Computed values

CsNdO2 in P63/mmc; r2SCAN+rVV10; shear modulus: 39 GPa; Young's modulus: 100 GPa
CaHfSb2 in R-3m; PET-OMat-S (machine-learned potential); energy of formation: -0.7 eV per atom
PdSn6Bi2 in P-62m; r2SCAN+rVV10; mean Bader basin volume (Pd): 20.1 Å³; mean Bader basin volume (Sn): 26.8 Å³; mean Bader basin volume (Bi): 31.2 Å³
Ca3Ta3NbN8 in R-3m; r²SCAN; field gradient Vzz (Ca): -3.21 ×10²¹ V/m²; field gradient's asymmetry (Ca): 0.16; quadrupole coupling size (Ca): 3.16 MHz; highest NQR line (Ca): 0.676 MHz; field gradient Vzz (Ta): 6.21 ×10²¹ V/m²; field gradient's asymmetry (Ta): 0.01
SrMg3Au in P21/m; r²SCAN; colour CIELAB (L*): 88; colour CIELAB (a*): 1; colour CIELAB (b*): 1; colour CIELAB (C*): 1
FeRhPt4 in P-1; r²SCAN; magnetisation: 0.83 T; spin polarisation at Fermi level: -29 %
Ti6C3S2 in C2/m, -1% biaxial strain in the (100) plane; PBEsol+DMFT; largest lasting moment of a d shell in the paramagnet: 0.095 μB; largest instantaneous moment of a d shell: 1.560 μB; mass enhancement of the quasiparticles: 1.137
CsInTe2 in I-4m2; r²SCAN; hole mass (harmonic mean over directions): 0.860 m_e
SrSc2ZrO6 in P-3m1; LDA (remark: without LO-TO splitting); top optical phonon: 812 cm⁻¹
ScSbNi2O6 in R3, -1% biaxial strain in the (11-20) plane; GW (G0W0 from r2SCAN) (remark: not the ground state); calculated band gap: 4.0 eV
VPtGa in P21/m; r²SCAN; bulk modulus: 161 GPa
SrCuIn3 in I4mm; r2SCAN+D3(BJ)+SOC; density of states within about 0.2 eV of the Fermi level: 0.352 states/eV per atom
Hf4Co4Ge7 in I4/mmm; r²SCAN; electrons per atom (filled shells, Hf 5d): 3.2; band centre from the Fermi level (filled shells, Hf 5d): -2.96 eV; electrons per atom (filled shells, Co 3d): 8.0; band centre from the Fermi level (filled shells, Co 3d): -1.94 eV; electrons per atom (filled shells, Ge 4s): 1.3; band centre from the Fermi level (filled shells, Ge 4s): -9.52 eV
3C-SiC, Zn_Si center, in the growth that favours it most; r2SCAN with HSE06 band edges (remark: further charges may be stable); formation energy with Fermi level at valence band top (charge -1): 5.12 eV; formation energy with Fermi level at valence band top (charge -2): 6.68 eV
ordered SrS0.8Se0.2 in C2/m; GGA-PBEsol; energy of formation: -2.2 eV per atom
orthorhombic Ca2Si in Pnma; r2SCAN+SOC (remark: The undoped crystal's own electrons and holes change the coefficient by 10 μV/K or more up to 10¹⁸ per cm³ at 600 K and up to 10¹⁹ at 900 K, and the second set's often at heavier doping and lower temperature too. Those values, of which some even have their sign reversed, hang on the gap, and on giving electrons and holes the same relaxation time. r2SCAN usually makes a gap too narrow. HSE06 gives these bands a gap of 0.71 eV); undoped Seebeck coefficient with scattering by density of states (300 K): -703 μV/K; undoped Seebeck coefficient with scattering by density of states (600 K): -382 μV/K; undoped Seebeck coefficient with scattering by density of states (900 K): -258 μV/K
Pb4La2SnTe9 (010) in C2/m; r2SCAN+rVV10; surface energy: 0.3 J/m²
FeRh4Ir4 in I4/mmm; r²SCAN; states at the Fermi level per eV per atom of its element (Fe 3d): 0.58; states at the Fermi level per eV per atom of its element (Rh 4d): 1.09; states at the Fermi level per eV per atom of its element (Ir 5d): 1.05
a-Be2Y2O5–GaN interface; dielectric-dependent PBE0 (remark: a learned potential made the glass); calculated insulator gap: 6.58 eV
Ta3Bi5 in Pmma; r2SCAN+rVV10; volume: 28 Å³ per atom
Bi6HfO8(PO4)2 in C2; r²SCAN; largest Pockels coefficient: 4.36 pm/V; largest n3r: 45.5 pm/V; largest n3r over the permittivity along the field: 1.18 pm/V
La5Sn2Bi2 in Cmce; r2SCAN+rVV10; volume: 34 Å³ per atom
NdB6(111)/MoC(11-20) interface; r2SCAN+rVV10; work of separation: 3.40 J/m²; shortest distance across: 1.62 Å; contact potential: -0.134 eV
MgMoO4 in I41/amd; r²SCAN (remark: has imaginary modes); electronic permittivity: 3.38; refractive index: 1.84; birefringence: 0.043; reflectance below the gap: 0.087; electronic polarisability: 7.93 Å³ per formula unit; highest polar longitudinal frequency: 973 cm-1 [measured: MgMoO4 (C2/m): refractive index 1.84 (powder, at 589 nm, greatest principal value, grain immersion in white light)]
V3MnRu2 in P4/mmm; r²SCAN; resistivity times mean free path along worst axis: 12.4 ×10⁻¹⁶ Ω m²; spin polarisation of current: 29 %
Ra2B2O5 in P-1; r²SCAN; mean Bader basin volume (Ra): 29.2 Å³; mean Bader basin volume (B): 1.8 Å³; mean Bader basin volume (O): 17.6 Å³
UOBr4 in I4/m; r2SCAN+rVV10; field gradient Vzz (Br): 12.8 ×10²¹ V/m²; field gradient's asymmetry (Br): 0.19; quadrupole coupling size (Br): 95.3 MHz; highest NQR line (Br): 47.9 MHz
V2B3 in Cmcm, +2% biaxial strain in the (001) plane, other dimensions held; GGA-PBEsol; lowest optical phonon at the zone centre (negative if imaginary): 182.8 cm⁻¹
Sc2RhSi2 in C2/m; r²SCAN; nearest neighbours (Rh–Si): 2.36 Å; nearest neighbours (Si–Si): 2.43 Å; nearest neighbours (Sc–Si): 2.74 Å
MnTh2Se5 in C2/c; r2SCAN+rVV10; net moment: 0.0 μB per atom
TiBi2RuO6 in R3; r²SCAN; hole mass (harmonic mean over directions): 1.865 m_e
LaAs2P in Pm, valence-band holes; r2SCAN+SOC (remark: The undoped crystal's own electrons and holes change the coefficient by 10 μV/K or more up to 10¹⁹ per cm³ at 300 K, up to 10²⁰ at 600 K and up to 10²¹ at 900 K, and the second set's often at heavier doping and lower temperature too. Those values, of which some even have their sign reversed, hang on the overlap, and on giving electrons and holes the same relaxation time. r2SCAN can close a real gap. HSE06 gives these bands no gap); Seebeck coefficient at 900 K (doping 1e+18 per cm³): -34 μV/K; Seebeck coefficient at 900 K (doping 1e+19 per cm³): -27 μV/K; Seebeck coefficient at 900 K (doping 1e+20 per cm³): 45 μV/K; Seebeck coefficient at 900 K (doping 1e+21 per cm³): 153 μV/K